{"compound": "RbInTe₂", "space_group": "I4/mcm", "method": "r2SCAN+rVV10", "volumetric mass density [g/cm³]": 5.27, "signed distance to the hull of all other phases (positive above) [meV atom⁻¹]": -83, "crystal binding energy relative to isolated atoms [eV/atom]": 3.02}
{"compound": "YZnCuSi₂", "space_group": "I4̄m2", "method": "PET-OMAD-S (machine-learned potential)", "lowest optical phonon frequency at Γ (imaginary shown as negative) [cm^-1]": 68.13}
{"compound": "Ti2Cu2GeSiSb2", "space_group": "P-4m2", "method": "r2SCAN+SOC", "calculated band gap [eV]": 0.00}
{"compound": "InAlAs (68.75% In)/In₀.₈₁₂₅Ga₀.₁₈₇₅As₀.₈₁₂₅Sb₀.₁₈₇₅ heterostructure on a (110) InAs substrate", "method": "HSE06 + spin-orbit coupling", "conduction-band offset (second layer minus the first layer) [eV]": -0.220, "valence-band offset (first layer minus the second layer) [eV]": -0.248, "calculated energy gap of the first layer [eV]": 0.647, "calculated energy gap of the second layer [eV]": 0.179}
{"compound": "BaUSi₂O₈", "space_group": "Cmcm", "system": "hole carriers", "method": "HSE06 + spin-orbit coupling", "remark": "The holes are so heavy that they may hop rather than move in bands, which the calculation assumes", "S at carrier concentration 1e+18 cm⁻³ and T = 900 K [μV K⁻¹]": 815, "S at carrier concentration 1e+19 cm⁻³ and T = 900 K [μV K⁻¹]": 616, "S at carrier concentration 1e+20 cm⁻³ and T = 900 K [μV K⁻¹]": 418, "S at carrier concentration 1e+21 cm⁻³ and T = 900 K [μV K⁻¹]": 218}
{"compound": "Pd₈Cu₂Bi", "space_group": "C2/m", "method": "r2SCAN meta-GGA", "compression modulus [GPa]": 163}
{"compound": "Sr3Au8Sn3", "space_group": "Pnnm", "method": "r2SCAN meta-GGA", "Sr 4d projected DOS at the Fermi level (states/eV per Sr atom)": 0.30, "Au 5d projected DOS at the Fermi level (states/eV per Au atom)": 0.076, "Sn 5s projected DOS at the Fermi level (states/eV per Sn atom)": 0.039, "Sn 5p projected DOS at the Fermi level (states/eV per Sn atom)": 0.49}
{"compound": "BiTiSbO₆", "space_group": "P3̄1c", "system": "(0001) surface plane, terminated by a half-occupied layer of Bi, with 3 O beneath", "method": "r2SCAN meta-GGA", "surface energy [J m-2]": 0.62}
{"compound": "ZnO", "space_group": "P6₃mc", "method": "r2SCAN meta-GGA", "lowest optical phonon frequency at Γ (imaginary shown as negative) [cm^-1]": 30.59}
{"compound": "MnSn2", "space_group": "P4/mmm", "measured": "MnSn2 (CuAl2 (C16) type, I4/mcm): ordered moment 2.36 μB (for Mn, 77 K, neutron diffraction)", "method": "DFT (PBEsol)", "remark": "not the ground state", "DOS within ~0.2 eV of EF [states/eV per atom]": 0.706, "Fermi velocity averaged over the Fermi surface [10⁵ m/s]": 4.970, "electron spin polarization in an energy window around EF [%]": -9.42, "highest spin moment of any atom [Bohr magnetons]": 2.979}
{"compound": "SrTiTeO6", "space_group": "P312", "method": "r2SCAN meta-GGA", "remark": "signs depend on the cell's orientation", "second-harmonic generation coefficient d22 [pm/V]": 3.62}
{"compound": "Ti₂Ge₃Si", "space_group": "C222₁", "method": "r2SCAN meta-GGA", "atomic volume [Å^3/atom]": 15.3}
{"compound": "LaAgSb", "space_group": "I4₁md", "method": "DFT (PBEsol)", "E_f [eV/atom]": -0.74}
{"compound": "P4/mbm Ta3B2(100) on Pnma Sb2Se3(100)", "method": "r2SCAN+rVV10 with HSE06 band edges", "remark": "this method failed a lab check: a barrier's change between two metals on one substrate", "n-type barrier height [eV]": 1.00, "p-type barrier height [eV]": 0.34}
{"compound": "Zr2FeIn3", "space_group": "P63/mmc", "method": "LDA+SOC", "remark": "not the ground state; doubtful", "highest spin moment of any atom [Bohr magnetons]": 1.363}
{"compound": "C₈H₁₂CuN₆O₆", "space_group": "P1̄", "method": "r2SCAN+rVV10", "average electron effective mass [m0]": 30.00}
{"compound": "SrCuInTe3", "space_group": "P21/m", "method": "r2SCAN+rVV10", "mean Sr on-site force constant [N/m]": 53, "mean Cu on-site force constant [N/m]": 57, "mean In on-site force constant [N/m]": 76, "mean Te on-site force constant [N/m]": 80}
{"compound": "KFe₃(HPO₄)₂(H₂PO₄)F₂", "space_group": "C2/c", "method": "r2SCAN+U", "calculated smallest direct gap [eV]": 3.18}
{"compound": "YSbO₄", "space_group": "P2/c", "system": "wavelength: 193, thickness: 1000, diameter: 30, bias: 2, gap: HSE06, bands: semilocal", "method": "HSE06, with r2SCAN's spin-orbit correction", "calculated photodiode band gap [eV]": 4.40}
{"compound": "TlTi₅Se₈", "space_group": "C2/m", "method": "HSE06 hybrid DFT", "calculated band gap [eV]": 0.51}
{"compound": "K₂Ce₂NpS₆", "space_group": "C2/m", "method": "r2SCAN+rVV10", "m*h,b [m0]": 18, "mh* (∥ a) [m0]": 18}
{"compound": "Bi3InSe6", "space_group": "R3m", "measured": "Bi1.5In0.5Se3 (alloy, R-3m): band gap 0.6 eV (film, optical)", "method": "HSE06 hybrid DFT", "calculated smallest direct gap [eV]": 0.97, "calculated band gap with SOC [eV]": 0.31}
{"compound": "Ba₂NdRuO₆", "space_group": "Fm3̄m", "method": "r2SCAN meta-GGA", "remark": "4f levels left out", "energy above the hull (EAH) [meV atom⁻¹]": 0.0, "volumetric mass density [g/cm³]": 6.62, "total mag. moment w/o 4f contribution [μB per formula unit]": 0.00}
{"compound": "GeAs₂Te₄", "space_group": "R3̄m", "system": "-0.5% biaxial strain in the (0001) plane", "method": "r2SCAN+rVV10", "atomic volume [Å^3/atom]": 27.7}
{"compound": "YP₅O₁₄", "space_group": "C2/c", "system": "S-for-O substitution, site 8f at 0.08 0.07 0.09", "method": "r2SCAN with HSE06 band edges", "remark": "further charges may be stable", "emission FWHM at room temperature for electron capture in charge state +1 [eV]": 0.81}
{"compound": "LaY₄Au₅", "space_group": "P4/mmm", "method": "r2SCAN meta-GGA", "electric field gradient Vzz at La [×10²¹ V/m²]": -8.21, "asymmetry parameter η of the La EFG tensor": 0.00, "La NQCC (absolute value) [MHz]": 40.9, "highest-frequency La NQR line [MHz]": 8.77}
{"compound": "RbSrCdCl₅", "space_group": "C2/c", "method": "r2SCAN+rVV10", "electric field gradient Vzz at Rb [×10²¹ V/m²]": 4.37, "asymmetry parameter η of the Rb EFG tensor": 0.10, "Rb NQCC (absolute value) [MHz]": 14.1, "highest-frequency Rb NQR line [MHz]": 7.06, "electric field gradient Vzz at Sr [×10²¹ V/m²]": -6.19, "asymmetry parameter η of the Sr EFG tensor": 0.01}
{"compound": "CSiGe₂", "space_group": "Pmm2", "method": "DFT-LDA", "E_f [eV/atom]": 0.40}
{"compound": "BaY2O4", "space_group": "Fd-3m", "system": "+2.25% biaxial strain in the (110) plane", "measured": "unstrained BaY2O4 (orthorhombic, Pnma): thermal conductivity 3.1 W/(m K) (298 K)", "method": "DFT (PBEsol)", "lowest optical phonon frequency at Γ (imaginary shown as negative) [cm^-1]": 101.1, "average κL at room temperature [W m⁻¹ K⁻¹]": 6.888, "average lattice thermal conductivity of the isotopically pure crystal at room temperature [W m⁻¹ K⁻¹]": 6.900}
{"compound": "Cu₂HgSnTe₄", "space_group": "I4̄2m", "method": "r2SCAN+rVV10", "ωp [eV]": 0.44, "root-mean-square Fermi velocity [×10⁵ m/s]": 3.01, "ρλ [×10⁻¹⁶ Ω m²]": 905, "minimum plasma frequency [eV]": 0.41, "ħω_p (max) [eV]": 0.45, "ρλ along the most favorable axis [×10⁻¹⁶ Ω m²]": 895}
{"compound": "Ca₃Ga₂Si₂", "space_group": "Immm", "method": "r2SCAN meta-GGA", "shear elastic modulus [GPa]": 41.9, "Young modulus [GPa]": 100, "negative ratio of transverse to axial strain": 0.20, "volumetric mass density [g/cm³]": 3.18, "bulk modulus under hydrostatic loading [GPa]": 54.4, "Ranganathan–Ostoja-Starzewski anisotropy index": 0.27}
{"compound": "ReB₂ on 4H-SiC(0001)", "method": "r2SCAN meta-GGA", "interface energy [J m-2]": 2.18}